Computed values

With LDA, we obtain for beta-Sn (I41/amd) (at 1 gigapascals) an in-plane ρ0 × λ (⊥ c) of 7.746 10⁻¹⁶ Ω m² and a ρ × λ parallel to the c axis of 9.138 10⁻¹⁶ Ω m².
With LDA against the same mixture, we obtain for Y5PdTe4 (R-3m) (compare: mixture) a LDA energy relative to the mixture of competing phases of 59 meV/atom.
Calculations on fcc Ag (-1.5% equibiaxial strain in (001)) with PBEsol (remark: doubtful: the k-mesh, or the interpolation on it, may be too coarse) yield a phonon-limited basal-plane resistivity at 300 K of 1.601 μΩ·cm, a phonon-limited electrical resistivity ρc at 300 K of 1.612 μΩ·cm, an EPC constant λ of 0.120 and an electron mean free path (EMFP) at 300 K of 53.58 nm. In the lab, unstrained Ag (Fm-3m) shows an electron–phonon coupling constant of 0.1 (point-contact (transport-like) lambda, free-electron model, point-contact spectroscopy). In the lab, unstrained Ag (cubic, Fm-3m) shows a resistivity of 1.59 μΩ cm (293 K). In the lab, unstrained Ag (fcc, Fm-3m) shows a resistivity of 1.62 μΩ cm (293 K).
Calculations on LiV4O4F (I4/mmm) with r2SCAN yield a mass density of 5.02 g/cm^3 and an atomization energy per atom of 5.60 eV/atom.
With r2SCAN+U, we obtain for Co3SbO6 (R3) a maximum local moment m_max of 2.58 μ_B, a magnetization of 0.00 T and a lowest energy among non-FM spin configurations, referenced to FM of -7 meV per magnetic atom.
Calculations on RbLiPb2Te3 (P-6m2) with HSE06 yield a calculated Eg^dir of 1.87 eV.
Calculations on Mo6BC2 (P-31m) with r2SCAN yield a heat of formation of -0.11 eV/atom.
Calculations on BaIrGe3 (I4mm) with r2SCAN yield a calculated VBM–CBM gap of 0.00 eV.
Calculations on Sc3SnC (Pm-3m) with vdW-DF2 yield a volume of 19.6 Å3/atom.
Calculations on Sr5Cu6ThO12 (C2/m) with r2SCAN yield a mass density of 6.50 g/cm^3, an E_compound − E_competing phases of 49 meV/atom, an atomization energy per atom of 5.11 eV/atom and a density of states at the Fermi energy of 0.15 per eV per atom.
With r2SCAN+rVV10, we obtain for FeCl3 (C2/m) a heat of formation of -1.11 eV/atom. When FeCl3 (R-3) is measured, the formation enthalpy is -400 kJ/mol (298 K).
With r2SCAN, we obtain for Cs4Ni3PtO8 (Amm2) a heat of formation of -1.25 eV/atom.
With PBE+D3(BJ), we obtain for a 2D slab of 4H-SnS2 (N = 3 layers) a cleaving energy of 0.33 J m⁻².
With MEAM (force field), we obtain for L1₁-ordered PtCu (+3% equibiaxial strain in (0001)) a minimum optical phonon frequency ω_min at the Γ point (imaginary modes negative) of 110.0 cm⁻¹.
Calculations on rock-salt PbSe (Fm-3m) (+3.6% [001] uniaxial strain) with GFN1-xTB (tight binding) yield a strain energy of 26.61 meV/atom and a uniaxial tensile stress (negative in compression) of 8.517 GPa.
With r2SCAN, we obtain for Sc6ZnGaO2 (Fm-3m) a bulk modulus B0 of 111 GPa.
Calculations on L21 Co2FeSi with r2SCAN yield a maximum spin magnetic moment on a single atom of 3.100 μ_B. Experimentally, it has an ordered moment of 2.6 μB (L2_1 full Heusler, for Fe, 300 K, XMCD at L2).
Calculations on YMn2O4 (P-1) with r2SCAN yield a mass density of 5.55 g/cm^3, an E_compound − E_competing phases of 40 meV/atom and an atomization energy per atom of 5.81 eV/atom.
Calculations on YThSbTe (R3m) with r2SCAN yield a total solar absorptance of a smooth, flat surface of 53 %, a plasmonic quality factor −ε1/ε2 at 800 nm of 0.47, an optical reflectivity at a wavelength of 800 nm of 43 % and a daylight transmittance at a film thickness of 10 nm of 60 %.
With r2SCAN, we obtain for GeSi3 (R3m) an a-axis lattice constant of 3.883 angstrom, a cell length c of 19.02 angstrom, a mass density of 3.147 g/cm^3 and a mean nearest-neighbor separation of 2.365 angstrom.
With r2SCAN, we obtain for BaMg2P2 (P-3m1) a volume of 25.0 Å3/atom.
Calculations on Ti2SnB2 (P-6m2) with r2SCAN yield an electrical resistivity at 300 K of 10.0 μΩ·cm.
With r2SCAN, we obtain for NaPb2BrF4 (P4/mmm) an electron large-polaron effective mass of 0.734 m_0, a Fröhlich electron–LO-phonon coupling constant α for the conduction band of 3.07, an Eb of the large electron polaron of 99.8 meV, a Fröhlich polaron coupling constant αh of valence-band holes of 5.84, a mean LO-phonon energy ELO of 31 meV and a high-frequency relative permittivity used in polaron modelling of 3.47.
Calculations on Sr2GaSbO6 (R-3) with r2SCAN yield a net magnetization of 0.00 μB/atom.